Calculated properties

zinc telluride (space group R3m) by HSE06 -> calculated energy gap 2.27 eV [measured: ZnTe (F-43m): band gap 2.26 eV]
Ir2BaBP (space group I4mm) by r2SCAN -> calculated energy gap 0.00 eV
Al3AsSb2 (space group P3m1), -3% strain applied along the [0001] axis by HSE06@PBE -> calculated smallest direct gap 0.984 eV
barium carbodiimide (space group I4/mcm) by r²SCAN+rVV10 -> ΔH_f -0.99 eV/atom [measured: BaCN2 (phase not stated): formation enthalpy -63.6 kcal/mol (298 K)]